Calculated properties

| Crystal | Space group | experiment | Method | Highest mode slope [cm-1/GPa] | Highest mode Gruneisen parameter | Least Gruneisen parameter of modes from 50 cm-1 | Bulk modulus [GPa] |
|---|---|---|---|---|---|---|---|
| Zn₂Sn₃O₈ | C2/m | - | r2SCAN | 5.4 | 1.06 | -1.7 | 127 |
| dinickel boride | I4/mcm | bulk modulus 236.8 GPa (powder, high-pressure X-ray diffraction) | r2SCAN | 3.5 | 1.96 | 1.45 | 276 |
| CaPtIn | Pnma | - | r2SCAN | 4.5 | 1.81 | 0.8 | 81 |
| hexagonal barium aluminum oxide | P6₃ | - | r2SCAN | 5.8 | 0.58 | -0.06 | 92 |
| NiPS3 | C2/m | - | r2SCAN+rVV10 | 1.1 | 0.06 | 0.02 | 30 |
| Cs₂Ag₂ZrTe₄ | C222 | - | r2SCAN+rVV10 | 4.1 | 0.40 | 0.26 | 23 |
| Pb4Zr3TiO12 | Pm | - | r2SCAN | 8.0 | 1.28 | -6.8 | 123 |
| La₃ZrSb₅ | P6₃/mcm | - | r2SCAN+rVV10 | 4.6 | 1.37 | 0.5 | 66 |
| Hg₄CdTeSe₄ | I-4m2 | - | r2SCAN+rVV10 | 7.0 | 1.99 | 1.34 | 51 |
| Sc₃CoC₄ | Immm | - | r2SCAN | 5.1 | 0.88 | 0.56 | 182 |
| CsCl-type ScAg | - | - | r2SCAN | 3.9 | 2.10 | 2.1 | 89 |